Crystal & Space group & Theory & Remark & Result & measured \\
\hline
AlGa3N4 & P-43m, cubic & PBEsol & - & average linear thermal expansion coefficient at 300 K 3.656 ppm/K; Grüneisen γ(300 K) 0.825; heat capacity Cp at 300 K 137.44 J/(mol K); entropy at 298.15 K 119.04 J/(mol K) & - \\
face-centered cubic Pt & - & PET-OMAD-S (machine-learned potential) & - & average linear thermal expansion coefficient at 300 K 9.483 ppm/K; Grüneisen γ(300 K) 2.802; heat capacity Cp at 300 K 24.75 J/(mol K); entropy at 298.15 K 40.35 J/(mol K) & linear thermal expansion coefficient = 9 10⁻⁶/K (at STP), Grüneisen parameter = 2.54 (fcc, 298 K, from expansion, compressibility and heat capacity), heat capacity = 25.9 J/(mol K) (fcc, 298 K), standard entropy = 41.8 J/(mol K) (fcc, 298 K) \\
RhF3 & R-3c, rhombohedral & PBEsol & - & average linear thermal expansion coefficient at 300 K 11.86 ppm/K; Grüneisen γ(300 K) 0.792; heat capacity Cp at 300 K 79.88 J/(mol K); entropy at 298.15 K 80.24 J/(mol K) & - \\
fluorite-type PtAl2 & - & PBEsol & - & average linear thermal expansion coefficient at 300 K 8.077 ppm/K; Grüneisen γ(300 K) 1.524; heat capacity Cp at 300 K 69.60 J/(mol K); entropy at 298.15 K 87.87 J/(mol K) & - \\
RuRh & P4/mmm & r2SCAN & - & average linear thermal expansion coefficient at 300 K 7.970 ppm/K; Grüneisen γ(300 K) 2.521; heat capacity Cp at 300 K 49.42 J/(mol K); entropy at 298.15 K 62.76 J/(mol K) & - \\
rhombohedral GeSe & - & PET-OMAD-S (machine-learned potential) & - & average linear thermal expansion coefficient at 300 K 25.46 ppm/K; Grüneisen γ(300 K) 1.493; heat capacity Cp at 300 K 50.06 J/(mol K); entropy at 298.15 K 81.52 J/(mol K) & GeSe (Pnma): heat capacity = 49.9 J/(mol K) (298 K), standard entropy = 78.2 J/(mol K) (298 K) \\
BaSr2Si6 & R-3, rhombohedral & PBEsol & - & average linear thermal expansion coefficient at 300 K 11.10 ppm/K; Grüneisen γ(300 K) 1.141; heat capacity Cp at 300 K 207.00 J/(mol K); entropy at 298.15 K 268.83 J/(mol K) & - \\
galena (PbS) & Fm-3m, cubic & PET-OMAD-S (machine-learned potential) & - & average linear thermal expansion coefficient at 300 K 22.53 ppm/K; Grüneisen γ(300 K) 2.301; heat capacity Cp at 300 K 50.72 J/(mol K); entropy at 298.15 K 92.42 J/(mol K) & linear thermal expansion coefficient = 21 10⁻⁶/K (B1, polycrystal, 293 K, bulk coarse-grained, approximate value), Grüneisen parameter = 1.94 (298 K, from measured expansion, compressibility, heat capacity), heat capacity = 49.5 J/(mol K) (298 K), standard entropy = 91.3 J/(mol K) (cubic, 298 K) \\
Cu2Ga2Se3S & C2 & PBEsol & - & average linear thermal expansion coefficient at 300 K 7.608 ppm/K; Grüneisen γ(300 K) 0.908; heat capacity Cp at 300 K 187.60 J/(mol K); entropy at 298.15 K 276.08 J/(mol K) & - \\
rock-salt BaO & Fm-3m & PBEsol & - & average linear thermal expansion coefficient at 300 K 15.17 ppm/K; Grüneisen γ(300 K) 1.883; heat capacity Cp at 300 K 48.28 J/(mol K); entropy at 298.15 K 73.24 J/(mol K) & linear thermal expansion coefficient = 17.8 10⁻⁶/K (B1, 293 to 1148 K), Grüneisen parameter = 1.56, heat capacity = 47.78 J/(mol K), standard entropy = 70 J/(mol K) (cubic) \\
B2 RuAl & Pm-3m, cubic & PET-OMAD-S (machine-learned potential) & - & average linear thermal expansion coefficient at 300 K 8.295 ppm/K; Grüneisen γ(300 K) 1.818; heat capacity Cp at 300 K 44.98 J/(mol K); entropy at 298.15 K 50.68 J/(mol K) & - \\
MgSeO & P213, cubic & PET-OMAD-S (machine-learned potential) & - & average linear thermal expansion coefficient at 300 K 12.05 ppm/K; Grüneisen γ(300 K) 1.196; heat capacity Cp at 300 K 66.18 J/(mol K); entropy at 298.15 K 78.69 J/(mol K) & - \\
hcp Ru & P63/mmc, hexagonal & LDA & - & average linear thermal expansion coefficient at 300 K 5.589 ppm/K; linear thermal expansion coefficient perpendicular to the c axis at 300 K 5.245 ppm/K; αc at 300 K 6.276 ppm/K; Grüneisen γ(300 K) 2.086; heat capacity Cp at 300 K 23.67 J/(mol K); entropy at 298.15 K 27.00 J/(mol K) & linear thermal expansion coefficient = 6.7 10⁻⁶/K (polycrystal, 273 to 373 K), linear thermal expansion coefficient = 6.7 10⁻⁶/K (hcp, in the basal plane, 300 K), linear thermal expansion coefficient = 8.8 10⁻⁶/K (hexagonal, along c, 323 K), heat capacity = 24.1 J/(mol K) (hcp, at 0 or 20 C, source inconsistent), standard entropy = 6.82 cal/(mol K) (298 K, low-temperature calorimetry) \\
CdTe & Cmc21, orthorhombic & PBEsol & - & average linear thermal expansion coefficient at 300 K 3.918 ppm/K; Grüneisen γ(300 K) 0.412; heat capacity Cp at 300 K 48.78 J/(mol K); entropy at 298.15 K 95.80 J/(mol K) & CdTe (F-43m): linear thermal expansion coefficient = 5 10⁻⁶/K (298 K, approximate value), heat capacity = 50 J/(mol K) (298 K, calorimetry), standard entropy = 100 J/(mol K) (single crystal, 298 K); CdTe (zincblende, F-43m): Grüneisen parameter = -0.85 (low-temperature limit, from thermal expansion) \\
Ga2PN & Cm, monoclinic & r2SCAN & - & average linear thermal expansion coefficient at 300 K 5.251 ppm/K; Grüneisen γ(300 K) 0.867; heat capacity Cp at 300 K 81.60 J/(mol K); entropy at 298.15 K 87.68 J/(mol K) & - \\
CuAg2VTe4 & P-42m, tetragonal & r2SCAN & - & average linear thermal expansion coefficient at 300 K 13.39 ppm/K; Grüneisen γ(300 K) 0.728; heat capacity Cp at 300 K 193.20 J/(mol K); entropy at 298.15 K 337.52 J/(mol K) & - \\
MoAs & P-6m2 & PET-OMAD-S (machine-learned potential) & - & average linear thermal expansion coefficient at 300 K 7.631 ppm/K; Grüneisen γ(300 K) 1.689; heat capacity Cp at 300 K 46.32 J/(mol K); entropy at 298.15 K 55.72 J/(mol K) & - \\
In4BiSb3 & P-43m & PBEsol & - & average linear thermal expansion coefficient at 300 K 5.005 ppm/K; Grüneisen γ(300 K) 0.540; heat capacity Cp at 300 K 194.48 J/(mol K); entropy at 298.15 K 368.32 J/(mol K) & - \\
Zr2Si2SeS & P4mm, tetragonal & r2SCAN & - & average linear thermal expansion coefficient at 300 K 10.87 ppm/K; Grüneisen γ(300 K) 1.107; heat capacity Cp at 300 K 135.24 J/(mol K); entropy at 298.15 K 151.14 J/(mol K) & - \\
CaRuO3 & Cmcm & r2SCAN & doubtful: a missing or small moment may come from starting with too little spin, or none & average linear thermal expansion coefficient at 300 K 8.426 ppm/K; Grüneisen γ(300 K) 1.500; heat capacity Cp at 300 K 101.70 J/(mol K); entropy at 298.15 K 93.70 J/(mol K) & - \\
CaH2 & Fm-3m, cubic & r2SCAN & - & average linear thermal expansion coefficient at 300 K 12.79 ppm/K; Grüneisen γ(300 K) 1.111; heat capacity Cp at 300 K 38.46 J/(mol K); entropy at 298.15 K 35.22 J/(mol K) & CaH2 (Pnma): heat capacity = 41 J/(mol K) (298.15 K), standard entropy = 41.8 J/(mol K) (298 K) \\
B2 IrGa & - & PET-OMAD-S (machine-learned potential) & - & average linear thermal expansion coefficient at 300 K 10.50 ppm/K; Grüneisen γ(300 K) 2.419; heat capacity Cp at 300 K 48.70 J/(mol K); entropy at 298.15 K 72.08 J/(mol K) & - \\
Ga4PN3 & Cm, monoclinic & PBEsol & - & average linear thermal expansion coefficient at 300 K 4.814 ppm/K; Grüneisen γ(300 K) 0.845; heat capacity Cp at 300 K 155.92 J/(mol K); entropy at 298.15 K 159.60 J/(mol K) & - \\
SrCu2Si2 & Fmmm, orthorhombic & PET-OMAD-S (machine-learned potential) & - & average linear thermal expansion coefficient at 300 K 15.15 ppm/K; Grüneisen γ(300 K) 1.724; heat capacity Cp at 300 K 117.40 J/(mol K); entropy at 298.15 K 150.80 J/(mol K) & - \\
FeTi & R-3m, rhombohedral & r2SCAN & - & average linear thermal expansion coefficient at 300 K 6.513 ppm/K; Grüneisen γ(300 K) 1.379; heat capacity Cp at 300 K 44.86 J/(mol K); entropy at 298.15 K 46.18 J/(mol K) & FeTi (Pm-3m): heat capacity = 46.75 J/(mol K) (298 K), standard entropy = 52.72 J/(mol K) (298 K) \\
GaB3N4 & Cm, monoclinic & PET-OMAD-S (machine-learned potential) & - & average linear thermal expansion coefficient at 300 K 3.048 ppm/K; Grüneisen γ(300 K) 0.999; heat capacity Cp at 300 K 94.56 J/(mol K); entropy at 298.15 K 57.920 J/(mol K) & - \\
chalcopyrite MgSnP2 & - & PET-OMAD-S (machine-learned potential) & - & average linear thermal expansion coefficient at 300 K 3.880 ppm/K; Grüneisen γ(300 K) 0.458; heat capacity Cp at 300 K 88.92 J/(mol K); entropy at 298.15 K 114.96 J/(mol K) & - \\
Cu2In2TeS3 & C2, monoclinic & PBEsol & - & average linear thermal expansion coefficient at 300 K 6.860 ppm/K; Grüneisen γ(300 K) 0.824; heat capacity Cp at 300 K 187.04 J/(mol K); entropy at 298.15 K 287.84 J/(mol K) & - \\
CdO & Fm-3m, cubic & PET-OMAD-S (machine-learned potential) & - & average linear thermal expansion coefficient at 300 K 12.70 ppm/K; Grüneisen γ(300 K) 1.839; heat capacity Cp at 300 K 45.68 J/(mol K); entropy at 298.15 K 57.96 J/(mol K) & linear thermal expansion coefficient = 14 10⁻⁶/K (NaCl type, 300 to 770 K, dilatometer), heat capacity = 43.4 J/(mol K) (298.15 K, evaluated compilation), standard entropy = 54.8 J/(mol K) (298.15 K, evaluated compilation) \\
SrCu2O2 & I41/amd & PBEsol & - & average linear thermal expansion coefficient at 300 K 12.78 ppm/K; linear thermal expansion coefficient perpendicular to the c axis at 300 K 27.85 ppm/K; αc at 300 K -17.35 ppm/K; Grüneisen γ(300 K) 1.172; heat capacity Cp at 300 K 108.05 J/(mol K); entropy at 298.15 K 152.55 J/(mol K) & - \\
Sc4CuRu3 & Im-3m, cubic & PBEsol & - & average linear thermal expansion coefficient at 300 K 9.755 ppm/K; Grüneisen γ(300 K) 1.697; heat capacity Cp at 300 K 192.72 J/(mol K); entropy at 298.15 K 253.68 J/(mol K) & - \\
Mg2Si2AsP3 & C2 & PET-OMAD-S (machine-learned potential) & - & average linear thermal expansion coefficient at 300 K 3.774 ppm/K; Grüneisen γ(300 K) 0.463; heat capacity Cp at 300 K 170.32 J/(mol K); entropy at 298.15 K 198.80 J/(mol K) & - \\